Computed values

Pb2ScTaO6 in R3 by DFT-r2SCAN => volume 14 Å³ per atom
c-BN, at 16 GPa by non-SCC DFTB (tight binding) => volume 6 Å³ per atom [experiment: BN (F-43m) at ambient pressure: volume 5.91 Å³/atom (diffraction)]
B3P4N3Se2 in P3 by DFT-r2SCAN => volume 24 Å³ per atom
Li10Hg2O7 in Fmm2 by DFT-r2SCAN => volume 10 Å³ per atom
Cs2SiP2 in Ibam by r2SCAN+rVV10 => volume 32 Å³ per atom [experiment: volume 32.66 Å³/atom (diffraction)]
MnPtF6 in R-3 by r2SCAN+U => volume 13 Å³ per atom [experiment: volume 13.30 Å³/atom (diffraction)]
ZrTiS6 in Pm by r2SCAN+rVV10 => volume 20 Å³ per atom
FrCrF4 in P-62m by r2SCAN+U+rVV10 => volume 17 Å³ per atom
ZrTaNi6 in P-6m2 by DFT-r2SCAN => volume 12 Å³ per atom
Be6CN3 in R-3 by DFT-r2SCAN => volume 8 Å³ per atom
BeP2O6 in P4_32_12 by DFT-r2SCAN => volume 12 Å³ per atom [experiment: BeP2O6 (P21/c): volume 11.51 Å³/atom (diffraction)]
Th2CF2 in P-3m1 by r2SCAN+rVV10 => volume 17 Å³ per atom
Mg2ScNbO6 in R3 by r2SCAN+rVV10 => volume 11 Å³ per atom
KLi2Pd3 in P6/mmm by DFT-r2SCAN => volume 18 Å³ per atom
HfTiC in R3m by r2SCAN+D3(BJ) => volume 15 Å³ per atom
Rb2ScInO4 in P-3m1 by DFT-r2SCAN => volume 15 Å³ per atom
LiPdBi in F-43m by r2SCAN+rVV10 => volume 21 Å³ per atom
Tl4SeCl2 in Cc by r2SCAN+rVV10 => volume 30 Å³ per atom
Th2Ni2I in P6_3/mmc by r2SCAN+rVV10 => volume 25 Å³ per atom
Sb2Se2S in R-3m by r2SCAN+rVV10 => volume 26 Å³ per atom
Cs2CuF4 in Cmce by DFT-r2SCAN => volume 20 Å³ per atom
NaCl in P6_3/mmc by DFT-r2SCAN => volume 27 Å³ per atom [experiment: NaCl (Fm-3m): volume 22.42 Å³/atom (295 K, diffraction)]
ordered BSe0.2S0.8 in C2/m by DFT-r2SCAN => volume 15 Å³ per atom
RbPb2Cl5 in I4/mcm by DFT-PBEsol => volume 28 Å³ per atom